DFT results

We ran r2SCAN+D4 on LuSI (#59) and found that its formation enthalpy is -2.0 eV/atom.
When tetragonal CrB (I41/amd) is calculated with DFT (PBE), the atomic volume is 8 Å3/atom. In experiments on CrB (Cmcm), the volume is 8.55 Å³/atom (diffraction).
We ran PET-OMAD-S (machine-learned potential) on rock-salt BaO (Fm-3m) and found that its Hill shear modulus is 38.11 GPa, its Hill-averaged Young's modulus is 97.32 GPa, its single-crystal elastic constant C11 is 132.6 GPa, its single-crystal elastic constant C12 is 42.67 GPa, its single-crystal elastic constant C44 is 34.13 GPa and its highest Gamma-point phonon wavenumber of the calculated cell is 166.1 1/cm. In the lab, it shows a shear modulus of 36.7 GPa (rock salt, 280 K, adiabatic, Hill average of single-crystal constants, ultrasonic pulse), a C11 of 125.7 GPa (single crystal, 293 K, ultrasonic), a C12 of 50 GPa (experimental value quoted from Madelung's handbook) and a C44 of 34.4 GPa (cubic, single crystal, 298 K).
When SrCdSe₂ (#160) is calculated with r2SCAN+rVV10, the atomic volume is 34 Å3/atom.
When LiCu₂VO₄ (#121) is calculated with HSE06 hybrid DFT, the theoretical band gap is 2.2 eV.
When Co2Ge2Si (P-3m1) is calculated with r2SCAN meta-GGA, the net magnetic moment μ is 0.0 Bohr magnetons per atom.
When K3Nb(O2)4 (I-42m) is calculated with r2SCAN meta-GGA, the atomic volume is 15 Å3/atom.
We ran PET-OMat-S (machine-learned potential) on IrCuAl₂ (#123) and found that its single-crystal elastic constant C44 is 105.9 GPa, its Voigt-Reuss-Hill Poisson ratio ν_VRH is 0.399, its longitudinal acoustic velocity (polycrystalline average) is 4.788 km s⁻¹, its speed of sound (shear waves, polycrystal) is 1.960 km s⁻¹ and its Debye temperature derived from elastic moduli is 276.9 K.
When MgCrO₄·5H₂O (#2) is calculated with r2SCAN+rVV10, the formation enthalpy is -1.4 eV/atom.
We ran r2SCAN+rVV10 on LiLaS2 (P3m1) (remark: without LO-TO splitting) and found that its maximum zone-center phonon frequency (no LO-TO splitting) is 402 1/cm.
When HfNbMo4 (Cmmm) (no spin) is calculated with r2SCAN meta-GGA, the volumetric mass density is 10.80 g cm⁻³, the cohesive energy E_c is 6.00 eV/atom and the density of states at the Fermi energy is 0.477 per eV per atom.
We ran PBE+D3(BJ) on a sheet of As₂Se₃ (#14) (number of layers: 1) and found that its cleaving energy is 0.4 J/m^2.